Q: What does r²SCAN give for ScRu2Si2 in Pbcm?
A: The net magnetic moment is 0.0 μB per atom.

Q: What does GGA-PBEsol give for MnSn in P213 (on the lattice of MnGe)?
A: The net magnetic moment is 0.8 μB per atom.

Task: estimate the vdW-DF result for MnNi6Hg in P4/mmm.
Answer: net magnetic moment 0.7 μB per atom

Q: What does DFT-LDA give for LaPt2Au3 in Imm2?
A: The net magnetic moment is 0.0 μB per atom.

Task: estimate the r²SCAN result for Rb3Bi2SbF12 in Pna21.
Answer: net magnetic moment 0.0 μB per atom

Q: What does r²SCAN give for Na3U2TiS6 in C2/m?
A: The net magnetic moment is 0.6 μB per atom.

Task: estimate the r²SCAN+rVV10 result for KCaPuBr6 in P-31c.
Answer: net magnetic moment 0.0 μB per atom

Task: estimate the GGA-PBEsol result for cubic SrVO3 (+1.5% uniaxial strain along [110]) (remark: doubtful).
Answer: net magnetic moment 0.1 μB per atom

Task: estimate the r²SCAN result for CuZnPtO4 in Imma.
Answer: net magnetic moment 0.0 μB per atom

Q: What does r²SCAN give for CaFe2Ge3 in Cmcm?
A: The net magnetic moment is 0.0 μB per atom.

Q: What does r²SCAN give for perovskite-type RbNbO3 in Amm2?
A: The net magnetic moment is 0.0 μB per atom.

Q: What does r²SCAN give for Bi2Ir2O7 in Fd-3m?
A: The net magnetic moment is 0.0 μB per atom.

Q: What does TM give for Mg2ScMoO6 in C2/m?
A: The net magnetic moment is 0.1 μB per atom.

Task: estimate the r²SCAN+rVV10 result for Fe2Au5As3 in P21/c (remark: the magnetic order is undecided).
Answer: net magnetic moment 0.0 μB per atom

Task: estimate the r²SCAN result for Ti2VAl in Fm-3m.
Answer: net magnetic moment 0.4 μB per atom

Q: What does r²SCAN+U give for perovskite Mn2FeSbO6?
A: The net magnetic moment is 0.0 μB per atom.
When Mn2FeSbO6 (ilmenite-type, Fe/Sb disordered, R-3) is measured, the saturation moment per atom is 0.435 μB (ceramic, 10 K, SQUID magnetometry).

Task: estimate the vdW-DF3-opt2 result for BiCuO2 in P21/m.
Answer: net magnetic moment 0.0 μB per atom

Task: estimate the r²SCAN+rVV10 result for K2MnTe2 in Ibam.
Answer: net magnetic moment 0.0 μB per atom

Task: estimate the r²SCAN+rVV10 result for MgCd2Se2S in Cmc21.
Answer: net magnetic moment 0.0 μB per atom

Q: What does r²SCAN give for Pt15HfSe16 in Fmm2?
A: The net magnetic moment is 0.0 μB per atom.

Q: What does HISS give for RbFeSe2 in I-4m2 (remark: not the ground state; doubtful: the cell isn't fully relaxed)?
A: The net magnetic moment is 1.2 μB per atom.

Q: What does r²SCAN+U give for NaCu2O2 in Pnma?
A: The net magnetic moment is 0.0 μB per atom.

Q: What does r²SCAN give for Ni3Pd2Si5 in P21/c?
A: The net magnetic moment is 0.0 μB per atom.

Task: estimate the rVV10 result for trirutile cobalt(II) antimonate (remark: in its own antiferromagnetic order).
Answer: net magnetic moment 0.0 μB per atom